crystal  symmetry  theory  remark  result  measured
hexagonal Zr3Ti2Rh3  P63/mcm  r2SCAN  the magnetic order is undecided  maximum on-site magnetic moment 0.37 μB; μ_0M_s 0.09 T; magnitude of the spin polarisation of the Fermi-level density of states 0.00 %; energy of the lowest non-ferromagnetic order relative to the ferromagnetic state 0.0 meV per magnetic atom  -
orthorhombic ZnPdScF7  P21212  r2SCAN  -  maximum on-site magnetic moment 1.39 μB; μ_0M_s 0.00 T; energy of the lowest non-ferromagnetic order relative to the ferromagnetic state -81 meV per magnetic atom  -
La17ScRuZn17Si18  Cm  r2SCAN  the magnetic order is undecided  maximum on-site magnetic moment 0.07 μB; μ_0M_s 0.02 T; magnitude of the spin polarisation of the Fermi-level density of states 2 %  -
orthorhombic SmFeCo  Imma  r2SCAN  4f moments left out  maximum on-site magnetic moment 2.70 μB; μ_0M_s 0.72 T; magnitude of the spin polarisation of the Fermi-level density of states 54 %; energy of the lowest non-ferromagnetic order relative to the ferromagnetic state 64 meV per magnetic atom  -
triclinic Sr3PtN2S2  P-1  r2SCAN  -  maximum on-site magnetic moment 0.27 μB; μ_0M_s 0.00 T; magnitude of the spin polarisation of the Fermi-level density of states 0.00 %  -
ScCoAl  Cmcm  r2SCAN  -  maximum on-site magnetic moment 1.46 μB; μ_0M_s 0.00 T; magnitude of the spin polarisation of the Fermi-level density of states 0.00 %; energy of the lowest non-ferromagnetic order relative to the ferromagnetic state -29.7 meV per magnetic atom  -
cubic AlTi2Se4  Fd-3m  r²SCAN+rVV10  -  maximum on-site magnetic moment 1.09 μB; μ_0M_s 0.00 T; magnitude of the spin polarisation of the Fermi-level density of states 0.00 %; energy of the lowest non-ferromagnetic order relative to the ferromagnetic state -20 meV per magnetic atom  -
tetragonal PrThCo2C2  P-4m2  r2SCAN  4f moments left out  maximum on-site magnetic moment 1.14 μB; μ_0M_s 0.00 T; magnitude of the spin polarisation of the Fermi-level density of states 0.00 %; energy of the lowest non-ferromagnetic order relative to the ferromagnetic state -85.6 meV per magnetic atom  -
hexagonal Ti2TaWN4  P-6m2  r2SCAN  the magnetic order is undecided  maximum on-site magnetic moment 0.20 μB; μ_0M_s 0.13 T; magnitude of the spin polarisation of the Fermi-level density of states 69 %; energy of the lowest non-ferromagnetic order relative to the ferromagnetic state 0.0 meV per magnetic atom  -
ScCrO3  Pnma  r²SCAN+U  -  maximum on-site magnetic moment 2.36 μB; μ_0M_s 0.00 T; energy of the lowest non-ferromagnetic order relative to the ferromagnetic state -14 meV per magnetic atom  ordered moment = 2.7 μB (for Cr, at 1.5 K, by neutron diffraction, on a powder)
tetragonal TiTa7Fe4Ir6Sn8  P-421m  r2SCAN  -  maximum on-site magnetic moment 2.24 μB; μ_0M_s 0.00 T; magnitude of the spin polarisation of the Fermi-level density of states 0.00 %; energy of the lowest non-ferromagnetic order relative to the ferromagnetic state -95 meV per magnetic atom  -
monoclinic NbVAsP  P21/m  r2SCAN  -  maximum on-site magnetic moment 1.35 μB; μ_0M_s 0.00 T; magnitude of the spin polarisation of the Fermi-level density of states 0.00 %; energy of the lowest non-ferromagnetic order relative to the ferromagnetic state -126 meV per magnetic atom  -
trigonal Hf3NbMn8  P3m1  r2SCAN  -  maximum on-site magnetic moment 3.14 μB; μ_0M_s 0.00 T; magnitude of the spin polarisation of the Fermi-level density of states 0.00 %  -
orthorhombic Sc11Ir4In9  Cmmm  r²SCAN+rVV10  the magnetic order is undecided  maximum on-site magnetic moment 0.29 μB; μ_0M_s 0.02 T; magnitude of the spin polarisation of the Fermi-level density of states 1 %; energy of the lowest non-ferromagnetic order relative to the ferromagnetic state 2 meV per magnetic atom  -
orthorhombic distrontium ruthenate  Pbam  r2SCAN  -  maximum on-site magnetic moment 1.14 μB; μ_0M_s 0.00 T; energy of the lowest non-ferromagnetic order relative to the ferromagnetic state -33 meV per magnetic atom  -
tetragonal ScV2Ge  P4/mmm  r2SCAN  -  maximum on-site magnetic moment 1.95 μB; μ_0M_s 0.00 T; magnitude of the spin polarisation of the Fermi-level density of states 0.00 %; energy of the lowest non-ferromagnetic order relative to the ferromagnetic state -191 meV per magnetic atom  -
CrTiBr6  P-31c  r²SCAN+U+rVV10  -  maximum on-site magnetic moment 2.91 μB; μ_0M_s 0.00 T; energy of the lowest non-ferromagnetic order relative to the ferromagnetic state -1 meV per magnetic atom  -
Y3CrO6  R-3  r2SCAN  the magnetic order is undecided  maximum on-site magnetic moment 2.49 μB; μ_0M_s 0.00 T; energy of the lowest non-ferromagnetic order relative to the ferromagnetic state 0.0 meV per magnetic atom  -
tetragonal MnNbO5  P4/n  r²SCAN+rVV10  -  maximum on-site magnetic moment 1.32 μB; μ_0M_s 0.00 T; energy of the lowest non-ferromagnetic order relative to the ferromagnetic state -46 meV per magnetic atom  -
hexagonal Ca2Co12P7  P-6  r2SCAN  -  maximum on-site magnetic moment 1.36 μB; μ_0M_s 0.35 T; magnitude of the spin polarisation of the Fermi-level density of states 45 %; energy of the lowest non-ferromagnetic order relative to the ferromagnetic state 22 meV per magnetic atom  -
Cu2WO6  P-1  r2SCAN  -  maximum on-site magnetic moment 0.59 μB; μ_0M_s 0.05 T  -
orthorhombic Mg5MnV2O8  I212121  r²SCAN+U  -  maximum on-site magnetic moment 4.17 μB; μ_0M_s 0.00 T; energy of the lowest non-ferromagnetic order relative to the ferromagnetic state -142 meV per magnetic atom  -
tetragonal ZnCoS2  I-42d  r2SCAN  -  maximum on-site magnetic moment 2.27 μB; μ_0M_s 0.00 T; energy of the lowest non-ferromagnetic order relative to the ferromagnetic state -111 meV per magnetic atom  -
tetragonal Ti4Sb2O  I4/mmm  r2SCAN  -  maximum on-site magnetic moment 0.86 μB; μ_0M_s 0.00 T; magnitude of the spin polarisation of the Fermi-level density of states 1 %; energy of the lowest non-ferromagnetic order relative to the ferromagnetic state -42 meV per magnetic atom  -